Computed values

When K2TlPaSe4 (P2/m) is calculated with r²SCAN+rVV10, the cell volume per atom is 31.3 A^3/atom.

We ran GFN1-xTB (tight binding) on ordered Al0.25Ga0.75P (P3m1) and found that its cell volume per atom is 22.2 A^3/atom.

We ran DFT (r2SCAN) on sodium metaborate (R-3c) and found that its cell volume per atom is 10.7 A^3/atom. When it is measured, the volume is 11.08 Å³/atom (diffraction).

We ran DFT (r2SCAN) on PdCu6Ag (P4/mmm) and found that its cell volume per atom is 12.6 A^3/atom.

We ran DFT (LDA) on TiNbSe (P4/nmm) and found that its cell volume per atom is 17.3 A^3/atom.

We ran BEEF-vdW on AlB3N3As (R3m) and found that its cell volume per atom is 9.1 A^3/atom.

We ran DFT (r2SCAN) on Ba3TaS6 (C2/m) and found that its cell volume per atom is 29.0 A^3/atom.

When V14Cd3C7 (R3m) is calculated with DFT (r2SCAN), the cell volume per atom is 11.9 A^3/atom.

We ran DFT-PBEsol on manganese tantalate (C2/m) and found that its cell volume per atom is 12.5 A^3/atom. When MnTa2O6 (Pbcn) is measured, the volume is 11.71 Å³/atom (diffraction).

When rhombohedral LaAlO3 (R-3c) (+2.4% biaxial strain in the (10-10) plane) is calculated with PET-MAD-S 1.6 (machine-learned potential), the cell volume per atom is 11.2 A^3/atom. Experimentally, unstrained LaAlO3 (R-3c) has a volume of 11.05 Å³/atom (diffraction).

We ran rVV10 on Ga2SnI6 (R3) and found that its cell volume per atom is 40.1 A^3/atom.

We ran DFT (LDA) on WTa2S5Te (P3m1) and found that its cell volume per atom is 18.5 A^3/atom.

We ran DFT (r2SCAN) on TiMo (Cmmm) and found that its cell volume per atom is 15.8 A^3/atom.

When CsSn2VBr8 (P-1) is calculated with r²SCAN+U+rVV10, the cell volume per atom is 33.3 A^3/atom.

When CaYCo2Ga (Imm2) is calculated with MS1, the cell volume per atom is 18.4 A^3/atom.

We ran r²SCAN+rVV10 on BaYCl5 (C2/c) and found that its cell volume per atom is 29.7 A^3/atom.

When AlB2-type zirconium diboride (P6/mmm) is calculated with HISS, the cell volume per atom is 10.1 A^3/atom. When ZrB2 (P6/mmm) is measured, the volume is 10.18 Å³/atom (diffraction).

We ran hybrid DFT (HSE06) on ordered CdTe0.5Se0.5 (Cmmm) and found that its cell volume per atom is 33.7 A^3/atom.

When Nb2RuPt (P4/mmm) is calculated with DFT (r2SCAN), the cell volume per atom is 15.9 A^3/atom.

When WMo2O6 (P42/mnm) is calculated with r²SCANh, the cell volume per atom is 11.5 A^3/atom.

When La5Sn2As (I4/mcm) is calculated with DFT (r2SCAN), the cell volume per atom is 31.4 A^3/atom.

When LaYPt2Si2 (P-3m1) is calculated with DFT (r2SCAN), the cell volume per atom is 21.2 A^3/atom.

We ran DFT-PBEsol on Y2Co2Al (Immm) and found that its cell volume per atom is 17.8 A^3/atom.

When Fr6Te2SeS (P3) is calculated with DFT-PBEsol, the cell volume per atom is 47.3 A^3/atom.